First-principles data

Cu3Sc2GaO6 in P63/mcm was studied in r2SCAN, where its volume per atom equals 12.1 Å^3/atom. CaHgSiO4·H2O in Cc was studied in r2SCAN, where its volume per atom equals 11.8 Å^3/atom. Within r2SCAN+rVV10, TbAgAl3 in I-4m2 is found to have a volume per atom of 19.4 Å^3/atom. Within PBEsol, infinite-layer SrCuO2 in P4/mmm is found to have a volume per atom of 13.0 Å^3/atom. Within SevenNet-l3i5 (machine-learned potential), Ti2Mo2N3 in I4/mmm is found to have a volume per atom of 10.9 Å^3/atom. Li2CeSe3 in C2/m was studied in r2SCAN, where its volume per atom equals 23.1 Å^3/atom. Pd2Au2MoTe5 in P-1 (no spin) was studied in r2SCAN+rVV10, where its volume per atom equals 23.7 Å^3/atom. HgAsP in R3m was studied in r2SCAN+rVV10, where its volume per atom equals 24.8 Å^3/atom. Within PBEsol, CuPbF6 in P-31c is found to have a volume per atom of 13.8 Å^3/atom. Within r2SCAN+SOC, TiRuCu in I4mm is found to have a volume per atom of 13.8 Å^3/atom. Within PET-OMAD-S (machine-learned potential), YTi2S4I in P4/mmm is found to have a volume per atom of 24.7 Å^3/atom. KRhSe2 in R-3m was studied in PET-OMAD-S (machine-learned potential), where its volume per atom equals 22.1 Å^3/atom. NbVRu3Ge2 in R3m (2 + 2 superlattice) was studied in r2SCAN, where its volume per atom equals 15.2 Å^3/atom. Zr6C5 in C2/m was studied in r2SCAN, where its volume per atom equals 14.3 Å^3/atom. Within r2SCAN, LaCu3O4 in Pm-3n is found to have a volume per atom of 11.9 Å^3/atom. CsLuFeS3 in Cmcm was studied in r2SCAN+rVV10, where its volume per atom equals 25.6 Å^3/atom. WNi4 in I4/m was studied in HSE12s, where its volume per atom equals 11.2 Å^3/atom. Experiment gives WNi4 (I4/m) a volume of 11.67 Å³/atom (diffraction). CoRh7 in Fm-3m was studied in r2SCAN, where its volume per atom equals 13.5 Å^3/atom. Within HSE06, MgCd3Te4 in P-4m2 is found to have a volume per atom of 35.0 Å^3/atom. Within HSE06, lanthanum carbide (LaC2) in C2/c is found to have a volume per atom of 17.1 Å^3/atom. In experiments on LaC2 (I4/mmm), the volume is 16.95 Å³/atom (diffraction). Within SevenNet-0 (machine-learned potential), Ti4InGa in C2/m (remark: doubtful: it relaxed to a cell whose proportions differ from the given one's by over 8%) is found to have a volume per atom of 17.6 Å^3/atom. Within r2SCAN+rVV10, C11H17Cl3O4 in P2_1 is found to have a volume per atom of 9.6 Å^3/atom. Within mBEEF, BaRh3B2 in P6/mmm is found to have a volume per atom of 13.9 Å^3/atom. Li2TlAlSe4 in I-4 (-2% biaxial strain in the (001) plane) was studied in vdW-DF-C09, where its volume per atom equals 24.8 Å^3/atom. TlInP2Se6 in P-1 was studied in optB88-vdW, where its volume per atom equals 27.2 Å^3/atom. Measurements on it find a volume of 26.06 Å³/atom (175 K, diffraction). Within PBEsol, W8Pt in I4/mmm (at 8 GPa) is found to have a volume per atom of 15.3 Å^3/atom. Co4Ni5Pt in Amm2 was studied in r2SCAN, where its volume per atom equals 11.2 Å^3/atom. Within r2SCAN, Sr5Ti5O13 in P-1 is found to have a volume per atom of 13.1 Å^3/atom. Within SOGGA, Mg3Lu in Fm-3m is found to have a volume per atom of 23.2 Å^3/atom. Y2Al3Si2 in C2/m was studied in PBEsol, where its volume per atom equals 18.7 Å^3/atom. In experiments on it, the volume is 19.11 Å³/atom (293 K, diffraction). Zn2MoO4(SeO3) in P2_1 was studied in r2SCAN, where its volume per atom equals 13.9 Å^3/atom. In the lab, it shows a volume of 13.87 Å³/atom (293 K, diffraction). AuBi2As in R-3m was studied in r2SCAN+rVV10, where its volume per atom equals 25.6 Å^3/atom.